* rhombohedral Na2PbMnBr6 (R3): r2SCAN+rVV10 calculated width of the largest electronic gap close to EF 2.922 eV, calculated energy separation between the highest filled and lowest empty states 2.922 eV
* monoclinic Rb2AgInBr4 (P2/m): optB88-vdW ΔHf -1.4 eV atom⁻¹
* cubic SbGaO3 (Pm-3m): HSE06 calculated bandgap energy 2.0 eV
* tetragonal MgSnSb2 (I-42d), vacant tin site, in the growth that favours it most: r2SCAN+rVV10 with HSE06 band edges (remark: further charges may be stable) E_f(q = +2, EF = E_VBM) 1.61 eV, E_f(q = 0, EF = E_VBM) 1.55 eV, E_f(q = -1, EF = E_VBM) 2.56 eV, E_f(q = -2, EF = E_VBM) 3.42 eV, E_f(q = -3, EF = E_VBM) 4.71 eV, E_f(q = -4, EF = E_VBM) 6.00 eV
* rhombohedral Fe2ScTiO6 (R3): HSE06 high-frequency dielectric constant ε∞ 5.43, n 2.33, n_max − n_min 0.059, R (below Eg) 0.160, αel 15.3 Å³ per formula unit
* triclinic C20H18B2N2O12 (P-1): r2SCAN+rVV10 average Bader charge of C 0.38 e, average Bader charge of H 0.35 e, average Bader charge of B 2.32 e, average Bader charge of O -1.32 e, average Bader charge of N -1.38 e
* KIO4 (I41/a): r²SCAN V/N 17 Å^3/atom [experiment: volume = 17.49 Å³/atom (diffraction)]
* tetragonal SrRuO4 (I41/a): r2SCAN+DMFT at 600 K magnetic-ion PDOS normalized to the total DOS at the poorer DMFT gap edge (0 when the gap is absent or determined by a wide band) 46 %